Calculations on RuTe2 [Pa-3] (at 1 GPa) with r2SCAN yield a wavenumber of the lowest-lying optical phonon at the Brillouin zone centre (negative if imaginary) of 105.5 cm^-1, a mean coefficient of linear thermal expansion at room temperature of 7.221 ×10⁻⁶ K⁻¹, a thermodynamic Grüneisen parameter γth at room temperature of 1.533, a heat capacity Cp at room temperature of 71.49 J/(mol K) and a third-law entropy at 298.15 K of 96.87 J/(mol K). When RuTe2 (Pa-3) at ambient pressure is measured, the heat capacity is 72.42 J/(mol K) (powder, 298.15 K, adiabatic calorimetry) and the standard entropy is 94.95 J/(mol K) (powder, 298.15 K, adiabatic calorimetry).

With PBEsol+DMFT, we obtain for CoPtCuAl5 [P4mm] an electronic specific heat coefficient Cel/T of 14.792 mJ/(mol K²).

Calculations on La3GeSi [Pmmn] with r2SCAN yield an E_above_hull of 89 meV atom⁻¹, a cohesive energy of 4.79 eV/atom, a N(EF) of 0.70 per eV per atom, a Sommerfeld parameter γ from the bare DOS at EF of 8.25 mJ/(mol K²) and a mass per unit volume of 6.03 g/cm3.

Calculations on Ba2Ru2Ge2N [C2/m] with r2SCAN yield an E_above_hull of 0.0 meV atom⁻¹, a cohesive energy of 4.79 eV/atom, a N(EF) of 0.39 per eV per atom, a Sommerfeld parameter γ from the bare DOS at EF of 6.44 mJ/(mol K²) and a mass per unit volume of 6.70 g/cm3.

With r2SCAN, we obtain for ZnSeO4 [Cmcm] a phonon contribution to the entropy (T = 50 K) of 9.0 J/(mol K), a phonon contribution to the entropy (T = 100 K) of 32.4 J/(mol K), a phonon contribution to the entropy (T = 200 K) of 81.0 J/(mol K), a phonon contribution to the entropy (T = 298 K) of 120.6 J/(mol K), a phonon contribution to the entropy (T = 600 K) of 207.6 J/(mol K) and a phonon contribution to the entropy (T = 1000 K) of 279.6 J/(mol K).

Calculations on SnV4S8 [F-43m] with r2SCAN yield a phonon contribution to the entropy (T = 50 K) of 21 J/(mol K), a phonon contribution to the entropy (T = 100 K) of 84 J/(mol K), a phonon contribution to the entropy (T = 200 K) of 224 J/(mol K), a phonon contribution to the entropy (T = 298 K) of 330 J/(mol K), a phonon contribution to the entropy (T = 600 K) of 543 J/(mol K) and a phonon contribution to the entropy (T = 1000 K) of 705 J/(mol K).

With r2SCAN+rVV10, we obtain for amorphous Si62B18H15C5 (density 2.402 g/cm³) (remark: a learned potential made the glass) a vibrational contribution to the entropy at room temperature of 1.86 k_B per atom and a phonon zero-point energy of 101 meV atom⁻¹.

Calculations on Sn3P4 [C2/m] with r2SCAN yield an E_above_hull of 88 meV atom⁻¹, a cohesive energy of 3.29 eV/atom, a N(EF) of 0.27 per eV per atom, a Sommerfeld parameter γ from the bare DOS at EF of 4.48 mJ/(mol K²), a mass per unit volume of 4.95 g/cm3 and a spin-orbit-corrected formation energy per atom of 0.046 eV/atom.

Calculations on SrMg2O3 [Immm] with r2SCAN yield a phonon contribution to the entropy (T = 50 K) of 5.4 J/(mol K), a phonon contribution to the entropy (T = 100 K) of 23.4 J/(mol K), a phonon contribution to the entropy (T = 200 K) of 69.6 J/(mol K), a phonon contribution to the entropy (T = 298 K) of 111.6 J/(mol K), a phonon contribution to the entropy (T = 600 K) of 202.8 J/(mol K) and a phonon contribution to the entropy (T = 1000 K) of 276.0 J/(mol K).

With r2SCAN+rVV10, we obtain for La8GeAs3Se4 [R-3m] an E_above_hull of 1 meV atom⁻¹, a cohesive energy of 5.63 eV/atom, a N(EF) of 0.36 per eV per atom, a Sommerfeld parameter γ from the bare DOS at EF of 13.4 mJ/(mol K²) and a mass per unit volume of 6.17 g/cm3.

With r2SCAN, we obtain for BaRuIrSi2 [I-4m2] an E_above_hull of 19 meV atom⁻¹, a cohesive energy of 5.78 eV/atom, a N(EF) of 0.33 per eV per atom, a Sommerfeld parameter γ from the bare DOS at EF of 3.95 mJ/(mol K²), a mass per unit volume of 7.94 g/cm3 and a spin-orbit-corrected formation energy per atom of -0.809 eV/atom.

Calculations on Mg2ZnGa9 [P4/mmm] with r2SCAN yield an E_above_hull of 100 meV atom⁻¹, a cohesive energy of 2.52 eV/atom, a N(EF) of 0.31 per eV per atom, a Sommerfeld parameter γ from the bare DOS at EF of 8.6 mJ/(mol K²) and a mass per unit volume of 5.86 g/cm3.